Ni3 Pt1 in Pmm2 by r²SCAN -> orbital-resolved DOS at EF for Ni 3d (eV⁻¹ per Ni atom) 1.29, orbital-resolved DOS at EF for Pt 5d (eV⁻¹ per Pt atom) 0.54
O3 Sr1 Ti1 in Imma, Ti-on-Sr antisite defect (Ti_{Sr}) by r²SCAN with HSE06 band edges (remark: further charges may be stable; By its imaginary polar vibration the perfect crystal would distort at 0 K, and these numbers are for the undistorted form) -> 0–0 transition energy for hole capture starting from charge state +1 2.59 eV, reorganization energy for hole capture by the q = +1 defect 0.80 eV, mean phonon energy Eph for capture of a hole by the +1 charge state 66 meV, Huang–Rhys factor S (lower bound, hole capture, q = +1) 12.2, crossing-point barrier for nonradiative multiphonon hole capture by the center in charge state +1 1.00 eV, photoluminescence peak energy for radiative recombination of a valence-band hole with the defect in charge state +1 1.79 eV
Cs2TlLaO4 in I-4 by r²SCAN+rVV10 -> mean Bader effective charge QB of Cs 0.82 e, mean Bader effective charge QB of Tl 1.40 e, mean Bader effective charge QB of La 2.02 e, mean Bader effective charge QB of O -1.27 e
KNbO3 in Pm by HSE06 -> theoretical widest gap in the density of states around EF 2.914 eV, theoretical HOMO-LUMO energy gap ΔEHL 2.914 eV
Cl1 O3 Sr1 V1 in Pnma, T = 300 K by r²SCAN -> frequency at 50% cumulative lattice thermal conductivity for 100 nm grains 122 cm⁻¹, frequency at 90% cumulative lattice thermal conductivity for 100 nm grains 477 cm⁻¹
Al1 Ba5 in C2/m by r²SCAN -> elastic tensor component C46 -2.2 GPa
delafossite PdCoO2 by r²SCAN-L -> DOS near EF (about ±0.2 eV) 0.148 states/eV per atom
Ga4 Mg2 Y1 in C2/c by r²SCAN -> real dielectric function ε1(633 nm) 1.4, imaginary part of the relative permittivity at 633 nm 25
N2 Sn1 Sr1 in I-42d by r²SCAN -> cell volume per atom 17.0 A^3/atom
ordered ScSi0.5Ge0.5S3 in R3 by r²SCAN+D3(BJ) -> density 2.979 g/cc, average nearest-neighbor distance 2.266 Å, length of lattice vector a 6.249 Å, c-axis lattice parameter 18.94 Å, mean distance between the S site and its first-shell neighbors 2.184 Å
rhombohedral LaGaO3 in R-3c, Mg on the Ga site (Mg_{Ga}) by r²SCAN with HSE06 band edges -> emission FWHM at 300 K for electron capture in charge state 0 0.62 eV
SrCa(CO3)2 in Pmc21 by PBEsol ΔSCF, scaled to measurement -> estimated lowest 4f→5d absorption energy of Ce³⁺ 3.72 eV
Cs2 Pb2 Se1 Te2 in C2/m by r²SCAN+rVV10 -> E_above_hull 55 meV/atom, cohesive energy (E_coh) 3.05 eV per atom, density 5.57 g/cc, E_form (SOC) -0.802 eV per atom
Sr5HgSi2 in I4/mcm by r²SCAN -> ΔEf -0.47 eV per atom
Co1 Cr2 O24 P6 Ti3 in P1 by r²SCAN+U shifted to the HSE06 gap -> long-wavelength refractive index 1.85, electronic dielectric constant 3.44, real refractive index (589 nm) 1.83, birefringence Δn at long wavelengths 0.075, birefringence at a wavelength of 589 nm 0.254, direct absorption onset at α = 1 μm⁻¹ 1.89 eV
Cr1 Se6 V3 in P-1 by r²SCAN -> nearest-neighbour V–Se distance 2.44 Å, nearest-neighbour Cr–Se distance 2.52 Å
2H-NbSe2 in P63/mmc by r²SCAN+rVV10 -> modulus of rigidity (G) 27.0 GPa, Young's modulus 67.4 GPa, Poisson's coefficient ν 0.25, density 6.21 g/cc, B 34.2 GPa, universal anisotropy index (5G_V/GR + KV/KR − 6) 3.5 [observed: density = 6.3 g/cm³ (hexagonal, 298 K), bulk modulus = 41 GPa]
Mg2Cd2Te3Se in C2 by r²SCAN with spin–orbit coupling -> spin-orbit split-off energy 0.73 eV, spin-splitting energy ΔE (VB) 1 meV, spin-splitting parameter α of the valence band 0.10 eV Å, conduction-band spin splitting 0.00 meV, spin-splitting coefficient αCB 0.09 eV Å
LiNaBi2Se4 in P2/m by HSE06 -> theoretical minimum direct band gap 1.735 eV
O5 Sr1 V2 in Pmmn by r²SCAN+U -> MFP above which phonons contribute half of κL at 300 K from the Boltzmann transport equation with r²SCAN+U 29.3 nm, r2SCAN+U BTE 4ph share of heat-carrying phonon scattering at T = 300 K 6.0 %
a-Ti0.85Bi0.1W0.05O2 by r²SCAN+rVV10 (remark: a learned potential made the glass) -> harmonic specific heat at 100 K 0.200 kJ/(kg K), harmonic specific heat at 150 K 0.319 kJ/(kg K), harmonic specific heat at 200 K 0.413 kJ/(kg K), harmonic specific heat at 250 K 0.485 kJ/(kg K), harmonic specific heat at 300 K 0.537 kJ/(kg K), harmonic specific heat at 400 K 0.605 kJ/(kg K)
CdHg2Zn3Te6 in P3m1 by r²SCAN (remark: doubtful) -> κL along the c axis at 300 K 0.693 W/(m·K)
H4 I3 In1 N1 in Pmm2 by r²SCAN+rVV10 -> nearest-neighbour N–H distance 1.02 Å, nearest-neighbour H–I distance 2.73 Å, nearest-neighbour In–I distance 2.98 Å
K2InPuO6 in Fm-3m by r²SCAN+U -> magnetic moment per atom 0.00 μ_B/atom